Ra2PO2N2H in P212121; HSE06; calculated smallest direct gap 4.42 eV
Rh3PrC in Pm-3m; r2SCAN; interband contribution to ε_2 at 0.5 eV 17; interband contribution to ε_2 at 0.75 eV 23; interband contribution to ε_2 at 1 eV 23; interband contribution to ε_2 at 1.25 eV 21; interband contribution to ε_2 at 1.5 eV 20; interband contribution to ε_2 at 2 eV 21
CdHgSe2 in Pmn21; HSE06 with spin–orbit coupling; undoped a-axis Seebeck coefficient at 300 K -737 uV/K; undoped a-axis Seebeck coefficient at 600 K -389 uV/K; undoped a-axis Seebeck coefficient at 900 K -261 uV/K; intrinsic b-axis thermopower at 300 K -803 uV/K; intrinsic b-axis thermopower at 600 K -408 uV/K; intrinsic b-axis thermopower at 900 K -276 uV/K
Ru7Co in Fm-3m; PBEsol; V/N 13.0 Å³/atom
CdZn3S3Te in P3m1, +1.5% uniaxial strain along [1-100]; DD-r2SCANH; calculated minimum direct energy gap 1.526 eV
YScO4 in Cm, S_O, site 2a at 0.78 0 0.66; r2SCAN with HSE06 band edges; (4+/3+) charge transition level above the VBM 1.08 eV; (4+/3+) charge transition level below the CBM 4.37 eV
Ta2B on F-terminated diamond(111); r2SCAN; specific interface energy γ_i -2.28 J m⁻²
Cr2PtO6 in Pnnm; r2SCAN+U; nearest-neighbour Cr–O distance 1.88 Å; nearest-neighbour Pt–O distance 1.98 Å
PdGeS3 in C2/m; r2SCAN+rVV10; average Bader volume per Pd atom 18.3 Å^3; average Bader volume per Ge atom 12.7 Å^3; average Bader volume per S atom 25.3 Å^3
GeO in P212121; HSE06; calculated bandgap energy 1.64 eV
wadeite (ZrK2Si3O9), Al_Si; r2SCAN with HSE06 band edges (remark: further charges may be stable); ZPL position for electron capture by a center of charge 0 4.79 eV; relaxation energy E_rel (electron capture, initial charge 0) 1.73 eV; average phonon energy for electron capture in charge state 0 61 meV; lower bound on the HR factor for electron capture at charge 0 28.2; classical NMP barrier (e⁻ capture, initial charge state 0) 1.35 eV; free-to-bound emission peak (radiative electron capture, initial q = 0) 3.05 eV
AuRh3La4 in Pmm2; r2SCAN; plasma energy 3.75 eV; RMS Fermi velocity 4.79 ×10⁵ m/s; bulk resistivity × electron mean free path 17.5 ×10⁻¹⁶ Ω m²; ħω_p,min 3.32 eV; maximum plasma frequency 4.02 eV; ρ_0λ along the best axis 15.7 ×10⁻¹⁶ Ω m²
IrBa2O4 in P4/mmm; r2SCAN shifted to the HSE06 gap; long-wavelength refractive index 2.08; ε_∞ 4.34; real part of the complex refractive index at 589 nm 2.21; birefringence in the long-wavelength limit 0.169; birefringence at 589 nm 0.202; absorption threshold for vertical transitions at α = 1 μm⁻¹ 2.41 eV
La4MgAl in C2/m; r2SCAN; E_hull 44 meV per atom; atomisation energy per atom 3.68 eV atom⁻¹; crystallographic density D_x 5.16 g/cc
Si19.8Al18.3O52.1N9.9 glass; r2SCAN+rVV10 (remark: a learned potential made the glass); dens. 2.801 g/cc; Young modulus 123.143 GPa; mean cation coordination number 4.178; mean bond length ⟨d⟩ 1.735 Å; energy of formation from the elements -2.701 eV atom⁻¹
HfZrPdAu in P4mm; r2SCAN; n(Au 5d) per atom summed over filled states 9.6; centroid of the occupied Au 5d PDOS (E_F = 0) -5.17 eV
La2O2S in P63/mmc, at 600 K; r2SCAN; intragrain lattice thermal conductivity along a for a grain size of 100 nm 3.9 W/m·K; single-grain lattice thermal conductivity κ_l (b axis, 100 nm grain) 3.9 W/m·K; c-axis κ_ph within one 100 nm crystallite 2.3 W/m·K
Sr2NiTiO6 in Fm-3m; r2SCAN+U; rigidity modulus 118 GPa; Young modulus 292 GPa; Poisson ratio (ν) 0.24; crystallographic density D_x 5.62 g/cc; hydrostatic bulk modulus 185 GPa; universal anisotropy factor A_U 0.02
θ-Al2O3 in C2/m, Na_i diffusion, charge state +1; HSE06; migration energy along [0 1 0] 0.39 eV
Al2Fe3Ag3O3F12 in R32; r2SCAN, by a search for non-collinear orders; total magnetic moment allowing for noncollinear order 0.00 μB per formula unit
wurtzite AlSb in P63mc; HSE06+D3; V/N 28.2 Å³/atom; vs observed: AlSb (F-43m): volume 28.86 Å³/atom (diffraction)
C6H6CoN8O4 in C2/c; r2SCAN+rVV10; rigidity modulus 16.6 GPa; Young modulus 42.1 GPa; Poisson ratio (ν) 0.27; crystallographic density D_x 2.17 g/cc; hydrostatic bulk modulus 25.3 GPa; universal anisotropy factor A_U 2.0
BiLaNa2S4 in P2/m; OFR2; V/N 23.9 Å³/atom
BiPd3Ca2 in R-3m, H_i⁰, 24-atom cell; mBEEF; density of states N(E) averaged over approximately E_F ± 0.4 eV 0.414 states/eV per atom
NiVP(001) in Pnma, top layer V, then P; r2SCAN; surface formation energy 2.15 J m⁻²
Mn4VO5 in I4/m, start: r²SCAN+U; spin-polarised G0W0@r2SCAN+U (with PBEsol+U's spin-orbit coupling added); E_g (G0W0+SOC, starting from r2SCAN+U) 1.58 eV; energy separation between spin-up and spin-down CBMs from one-shot GW on r2SCAN+U with spin-orbit interaction 0.00 eV; separation between the conduction band edge and the lowest unoccupied d state (G0W0+SOC, r2SCAN+U starting point) 1.86 eV
AlV4C2 in Cmcm; r2SCAN; average interband dielectric loss factor ε″ over the 800–2500 nm band 35
CsKB8O12F2 in P321; r2SCAN; n(Cs 5p) per atom summed over filled states 6.0; occupied Cs 5p band centre relative to the VBM -5.49 eV; n(K 3p) per atom summed over filled states 6.0; occupied K 3p band centre relative to the VBM -10.49 eV; n(B 2p) per atom summed over filled states 1.1; occupied B 2p band centre relative to the VBM -4.64 eV
GaSr3N3 in P63/m; r2SCAN with spin–orbit coupling (remark: The undoped crystal's own electrons and holes change the coefficient by 10 μV/K or more up to 10¹⁹ per cm³ at 900 K, and the second set's often at heavier doping and lower temperature too. Those values, of which some even have their sign reversed, hang on the gap, and on giving electrons and holes the same relaxation time. r2SCAN usually makes a gap too narrow. HSE06 gives these bands a gap of 1.43 eV); σ/τ (undoped, 600 K) 0.0021 ×10¹⁸ per Ω m s; σ/τ (undoped, 900 K) 0.066 ×10¹⁸ per Ω m s
LiI in Fm-3m; r2SCAN+rVV10; second-order elastic constant C33 40.9 GPa; second-order elastic constant C44 16.4 GPa; second-order elastic constant C66 16.4 GPa; vs observed: C44 13.5 GPa (300 K)
Ba4O3 in R-3m; rev-vdW-DF2; energy barrier for interlayer sliding 0.54 meV Å⁻²; interlayer sliding barrier (at the harder gap if there are two) 0.54 meV Å⁻²
HgCdS2 in Pmc21; HSE06; calculated bandgap energy 1.27 eV